{"compound": "perovskite potassium magnesium trifluoride", "space_group": "Pm-3m, no. 221", "method": "optB88-vdW", "isotropic shear modulus [GPa]": 48.3, "isotropic Young's modulus [GPa]": 119, "isotropic Poisson's ratio": 0.230, "elastic constant C11 [GPa]": 139, "elastic constant C12 [GPa]": 40.6, "elastic constant C13 [GPa]": 40.6, "expt.": "shear modulus 47 GPa (cubic perovskite), Poisson's ratio 0.233 (perovskite, single crystal, 293 K, Hill average of single-crystal constants, ultrasonic pulse), C11 138 GPa, C12 44.1 GPa (298 K, ultrasonic pulse superposition)"}
{"compound": "monoclinic intermetallic PdAu3Sn4", "space_group": "P2/c, no. 13", "method": "r2SCAN", "states at the Fermi level per eV per atom of its element (Pd 4d)": 0.19, "states at the Fermi level per eV per atom of its element (Au 5d)": 0.091, "states at the Fermi level per eV per atom of its element (Sn 5s)": 0.087, "states at the Fermi level per eV per atom of its element (Sn 5p)": 0.49}